{"compound": "Mn3Sb3Sm", "space_group": "Cmcm", "method": "r²SCAN", "E_form [eV/atom]": -0.43}
{"compound": "BaMnO6SrW", "space_group": "F-43m", "method": "r2SCAN+U", "E_form [eV/atom]": -2.77}
{"compound": "MgMn3SrTe5", "space_group": "C2221", "method": "r²SCAN", "E_form [eV/atom]": -0.86}
{"compound": "c-BP", "method": "PBE+D3", "E_form [eV/atom]": -0.51, "observed": "formation enthalpy = -115 kJ/mol (from β-rhombohedral boron and white phosphorus, at 298 K, by fluorine combustion calorimetry)"}
{"compound": "N4Ti3Zr", "space_group": "P-6m2", "method": "GGA-PBEsol", "E_form [eV/atom]": -1.79}
{"compound": "As2O7Pb2", "space_group": "Fd-3m", "method": "r²SCAN", "E_form [eV/atom]": -1.12}
{"compound": "LiGe", "space_group": "I41/a", "method": "GGA-PBEsol", "E_form [eV/atom]": -0.30}
{"compound": "N5Nb2Ta2Y", "space_group": "R-3m", "method": "GGA-PBE", "E_form [eV/atom]": -1.21}
{"compound": "CoRuSi2Zr", "space_group": "I-4m2", "method": "SevenNet-0 (machine-learned potential)", "E_form [eV/atom]": -0.80}
{"compound": "N4V5Zr3", "space_group": "Pmm2", "system": "NSP calculation", "method": "GGA-PBE", "E_form [eV/atom]": -1.05}
{"compound": "alpha′-Ga2S3", "space_group": "Cc", "method": "r2SCAN+rVV10", "E_form [eV/atom]": -0.81, "observed": "formation enthalpy = -516.3 kJ/mol (298 K)"}
{"compound": "Co2La3Sn7", "space_group": "Cmmm", "method": "r²SCAN", "E_form [eV/atom]": -0.55}
{"compound": "Ba(SCN)2", "space_group": "C2/c", "method": "r²SCAN", "E_form [eV/atom]": -0.59}
{"compound": "CoMnN2", "space_group": "P-4m2", "method": "r²SCAN", "E_form [eV/atom]": -0.24}
{"compound": "P3Tc2", "space_group": "C2/m", "method": "r²SCAN", "E_form [eV/atom]": -0.60}
{"compound": "AuSbSe", "space_group": "Cm", "method": "r2SCAN+D4", "E_form [eV/atom]": -0.12}